DFT results

Experimentally, Cu2SiS3 (Cc) has a band gap of 2.56 eV (powder). With HSE06, we obtain for monoclinic Cu2SiS3 a theoretical minimum direct band gap of 1.83 eV and a theoretical E_g (with SOC) of 1.76 eV.
With r²SCAN, we obtain for PtMgO3 (space group Cmcm) an average net Bader charge per Mg atom of 1.78 e, an average net Bader charge per Pt atom of 1.55 e and an average net Bader charge per O atom of -1.11 e.
With r²SCAN, we obtain for TmP5O14 (space group C2/c) (remark: 4f levels left out) a convex hull distance ΔE_hull of 0.0 meV atom⁻¹ and a ρ of 3.60 g/cm3.
With r2SCAN+rVV10, we obtain for AuKS2 (space group P4/mbm) a convex hull distance ΔE_hull of 0.0 meV atom⁻¹, an atomisation energy per atom of 3.41 eV/atom, a ρ of 5.19 g/cm3 and a formation energy with SOC of -0.706 eV/atom.
With HSE06, we obtain for SnAl4SiTe2 (space group I-4) a ρ of 3.751 g/cm3, an average distance from each atom to its closest neighbor of 2.543 angstrom, an a-axis lattice constant of 6.078 angstrom, a c of 12.22 angstrom and a ⟨d_NN⟩ (Te site, 4-fold coordination) of 2.752 angstrom.
Calculations on double perovskite OsFeCa2O6 with r2SCAN+U yield an onset of opposite-spin states below the top of the valence band of 1.26 eV and a CBM offset between the two spin channels of 0.33 eV.
Calculations on n-type conduction in NaKTe (space group Pnma) with HSE06 + SOC yield a Seebeck coefficient at 300 K and a carrier concentration of 1e+18 cm⁻³ of -305 μV K⁻¹, a Seebeck coefficient at 300 K and a carrier concentration of 1e+19 cm⁻³ of -129 μV K⁻¹ and a Seebeck coefficient at 300 K and a carrier concentration of 1e+20 cm⁻³ of -34 μV K⁻¹.
Calculations on Zn(OH)Cl (space group Pbca) with r²SCAN yield a cell volume per atom of 13.6 Å³ per atom.
Calculations on Ga2Te2S (space group Cc) with r2SCAN+rVV10 yield a gallium phonon band centre of 165 1/cm, a tellurium phonon band centre of 104 1/cm and a sulfur phonon band centre of 246 1/cm.
Calculations on Mg2Sr2SiGe (space group P4mm) (-0.75% uniaxial strain along [110]) with optB88-vdW yield a density of electronic states g(E) within roughly 0.2 eV on either side of the Fermi level of 0.103 states/eV per atom, an energy relative to the unstrained structure of 0.394 meV atom⁻¹ and a uniaxial normal stress (compression negative) of -0.574 GPa.
With r2SCAN+rVV10 with HSE06 band edges, we obtain for hexagonal Zn (0001) on monoclinic LuNbO4 (010) (remark: this method failed a lab check: a barrier's change between two metals on one substrate) an n-SBH of 0.56 eV and a p-SBH of 4.64 eV.
Calculations on an In0.25Ga0.75As0.6875Sb0.3125/Al0.5625Ga0.4375As0.375Sb0.625 heterostructure, pseudomorphic on InP(001) with HSE06 + SOC yield a conduction band offset (second layer relative to the first layer) of 0.780 eV, a valence band offset (first layer relative to the second layer) of 0.0394 eV, a theoretical band gap E_g of the first layer of 0.550 eV and a theoretical band gap E_g of the second layer of 1.37 eV.
With r²SCAN, we obtain for NiCo3As12 (space group R-3) a B_0 of 117 GPa.
With r²SCAN, we obtain for Ga4Pt4YLa (space group P4mm) (1 + 1 superlattice) a ρ of 11.35 g/cm3, an average distance from each atom to its closest neighbor of 2.639 angstrom, an a-axis lattice constant of 4.202 angstrom, a c of 10.66 angstrom, a mean interatomic distance between lanthanum and its 16 nearest neighbouring atoms of 3.331 angstrom and a mean interatomic distance between yttrium and its 16 nearest neighbouring atoms of 3.283 angstrom.
Calculations on Pd6PH2 (space group Pmma) with r²SCAN yield a B_0 of 176 GPa.
In experiments on PbSnS2 (Pnma), the optical gap is 1.05 eV. With r2SCAN+SOC, we obtain for PbSnS2 (space group P4/mmm) a theoretical bandgap of 0.00 eV.